First-principles data

silver hexachlororhenate (#148) was studied in HSE, where its calculated least direct gap equals 2.69 eV.
Platinum on the tin site (Pt_{Sn}) in calcium tin nitride (Ca7SnN6) (#72) was studied in the study of a defect (r²SCAN, against HSE06's band edges), where its defect's formation energy in mid-gap, under the growth that favours it equals 2.39 eV.
MgZrFe4 (F-43m) was studied in r²SCAN, where its formation energy equals -0.04 eV/atom.
Within r²SCAN, CsSb2O4(PO4) (#12) is found to have an elastic constant (C11) of 190 GPa, an elastic constant (C12) of 44.1 GPa, an elastic constant (C13) of 26.0 GPa, an elastic constant (C22) of 165 GPa, an elastic constant (C23) of 35.6 GPa and an elastic constant (C33) of 194 GPa.
Within GGA-PBEsol, strontium stannate (#12) is found to have a lowest optical phonon at the zone centre (negative if imaginary) of 92.74 cm⁻¹, a mean lattice thermal conductivity at 300 K of 5.891 W/(m K) and a mean lattice thermal conductivity at 300 K with a single isotope of each element of 5.912 W/(m K). When SrSnO3 (Pnma) is measured, the thermal conductivity is 4.5 W/(m K) (polycrystal, 295 K).
MgPtZn intermetallic (#74) was studied in r²SCAN, where its unscreened plasma energy of free electrons equals 5.96 eV, its least unscreened plasma energy over polarisations equals 4.24 eV, its lowest plasmon equals 12.07 eV, its plasmonic quality −ε1/ε2 at 633 nm equals 0.78 and its sunlight absorbed by an opaque piece equals 34 %.
Cs2BaI4 (R-3) was studied in HSE, where its calculated least direct gap equals 4.64 eV.
Ni4AuIn intermetallic (#12) was studied in r²SCAN-L (remark: doubtful: it includes the strain energy of another functional's geometry), where its formation energy equals 0.03 eV/atom.
Within r²SCAN, strontium aluminum germanide (SrAlGe) (#187) is found to have a mean Bader basin volume (Sr) of 20.6 Å³, a mean Bader basin volume (Al) of 16.7 Å³ and a mean Bader basin volume (Ge) of 39.1 Å³.
a Pm-3m LaCd(111)/P-3m1 HfS2(0001) stack was studied in r²SCAN+rVV10, where its shortest distance across equals 2.72 Å and its interface dipole equals -2.69 eV.
Within TM, trigonal BaSi2 (P-3m1) is found to have a density of states within about 0.4 eV of the Fermi level of 0.319 states/eV per atom.
Within r²SCAN+rVV10, C22H26N4O4 (P-1) is found to have a bulk over shear modulus of 2.07, a longitudinal sound speed of 4.22 km/s, a transverse sound speed of 2.29 km/s, a mean sound speed of 2.55 km/s, a Debye temperature of 369 K and a minimum lattice thermal conductivity of 1.2 W/(m K).
Within SOGGA11, Pd substituting for Au in CaY2Au2CuIn3 (Cm) (1 in 6) is found to have a density of states within about 0.4 eV of the Fermi level of 0.492 states/eV per atom.
potassium silver fluoride (KAg5F8) (#1) was studied in r²SCAN, where its Curie Weiss temperature equals -64 K.
Within r²SCAN, Cu2ZnSiSe3S (Cm) (temperature: 600) is found to have a lattice thermal conductivity in its best direction at 600 K by the Boltzmann equation in r2SCAN of 2.61 W/(m K), a mean lattice thermal conductivity with one isotope of each element at 600 K by the Boltzmann equation in r2SCAN of 2.53 W/(m K), a share of the heat-carrying phonons' scattering that is by four-phonon collisions at 600 K by the Boltzmann equation in r2SCAN of 18.8 %, a free path beyond which half of the heat is carried at 600 K by the Boltzmann equation in r2SCAN of 81.0 nm, a lattice thermal conductivity along a at 600 K by the Boltzmann equation in r2SCAN of 2.59 W/(m K) and a lattice thermal conductivity along b at 600 K by the Boltzmann equation in r2SCAN of 2.44 W/(m K).
Within r²SCAN, a (131) slab of yttrium zirconium nitride (Y2ZrN3) (#12) is found to have a work function of 1.68 eV.
Holes in KInBr3 (P-3) was studied in HSE06 + SOC, where its Seebeck coefficient at 900 K (doping 1e+18 per cm³) equals 712 μV/K, its Seebeck coefficient at 900 K (doping 1e+19 per cm³) equals 514 μV/K, its Seebeck coefficient at 900 K (doping 1e+20 per cm³) equals 315 μV/K and its Seebeck coefficient at 900 K (doping 1e+21 per cm³) equals 113 μV/K.
C8H10ClN3O2 (#2) was studied in r²SCAN+rVV10, where its energy above hull equals 186 meV/atom, its cohesive energy equals 4.76 eV/atom and its density equals 1.57 g/cm³.
A vacancy on the calcium sublattice (V_{Ca}) in Na2Ca3B5O8(SO4)2(OH)2Cl (#15) (site 4e at 0 0.39 0.25) was studied in r²SCAN with HSE06 band edges, where its zero phonon line (electron capture at charge -1) equals 4.88 eV, its relaxation energy (electron capture at charge -1) equals 1.81 eV, its mean phonon energy (electron capture at charge -1) equals 105 meV, its lower bound on the Huang Rhys factor (electron capture at charge -1) equals 17.1, its classical barrier to nonradiative capture (electron capture at charge -1) equals 1.31 eV and its emission peak if radiative (electron capture at charge -1) equals 3.08 eV.
Electrons in Sr2ZnP2 (Cmc21) was studied in r²SCAN + SOC, where its highest power factor over relaxation time (with a coefficient of at least 100 microvolt per K, 300 K) equals 6.0 ×10¹⁰ W/(m K² s) and its highest power factor over relaxation time (with a coefficient of at least 100 microvolt per K, 600 K) equals 16 ×10¹⁰ W/(m K² s).
Pd2ZrGa intermetallic (#59) was studied in r²SCAN, where its mean Bader charge (Pd) equals -0.83 e, its mean Bader charge (Zr) equals 1.69 e and its mean Bader charge (Ga) equals -0.03 e.
Within r²SCAN, Mg2Pd4In3 intermetallic (#164) (remark: elastically unstable) is found to have an elastic constant (C11) of 171 GPa, an elastic constant (C12) of 91.6 GPa, an elastic constant (C13) of 63.8 GPa, an elastic constant (C33) of 164 GPa, an elastic constant (C44) of 18.7 GPa and an elastic constant (C14) of 29.7 GPa.
Molybdenum on the tantalum site (Mo_{Ta}) in γ-Ba4Ta2O9 (#176) was studied in r²SCAN with HSE06 band edges, where its unpaired electrons (charge +1) equals 0.00, its unpaired electrons (charge 0) equals 1, its unpaired electrons (charge -1) equals 2, its unpaired electrons (charge -2) equals 3 and its unpaired electrons (charge -3) equals 2.
Iron on the zinc site (Fe_{Zn}) in Bi6ZnO7(PO4)2 (#5) was studied in r²SCAN with HSE06 band edges, where its unpaired electrons (charge +2) equals 4, its unpaired electrons (charge +1) equals 5, its unpaired electrons (charge 0) equals 4, its unpaired electrons (charge -1) equals 3 and its unpaired electrons (charge -2) equals 4.
LaPd2Al2 intermetallic (#139) was studied in r²SCAN, where its quadrupole coupling size (Pd) equals 15.8 MHz, its highest NQR line (Pd) equals 4.74 MHz, its field gradient Vzz (Al) equals 0.50 ×10²¹ V/m², its field gradient's asymmetry (Al) equals 0.00, its quadrupole coupling size (Al) equals 1.79 MHz and its highest NQR line (Al) equals 0.536 MHz.
Within r²SCAN, GaIrS (Pmn21) (remark: signs depend on the cell's orientation) is found to have a Pockels coefficient (r33) of 3.98 pm/V, a Pockels coefficient (r51) of 1.91 pm/V, a Pockels coefficient (r13) of 1.12 pm/V, a Pockels coefficient (r23) of 0.12 pm/V and a Pockels coefficient (r42) of -0.07 pm/V.
RbKVCl6 (C2) was studied in HSE, where its sizes of the largest moments within atomic spheres (V) equals 0.95 μB.
kesterite Cu2ZnGeTe4 (-2% uniaxial strain along [100]) was studied in SevenNet-l3i5 (machine-learned potential), where its lowest optical phonon at the zone centre (negative if imaginary) equals 50.45 cm⁻¹.
Within r²SCAN + SOC, electrons in Rb2AgPS4 (P-1) is found to have a highest power factor over relaxation time (300 K) of 11 ×10¹⁰ W/(m K² s), a highest power factor over relaxation time (600 K) of 21 ×10¹⁰ W/(m K² s) and a highest power factor over relaxation time (900 K) of 29 ×10¹⁰ W/(m K² s).
Within r²SCAN, Co4NiIn5 intermetallic (#123) is found to have a log moment slope with log volume of 2.26 and a hydrostatic bulk modulus of 118 GPa.
scandium zirconium nitride (ScZrN2) (#12) was studied in rSCAN, where its calculated band gap equals 0.00 eV.
MgLaNi2P2 (P-3m1) (-0.5% biaxial strain in the (11-20) plane) was studied in HSE, where its lowest optical phonon at the zone centre (negative if imaginary) equals 118.6 cm⁻¹.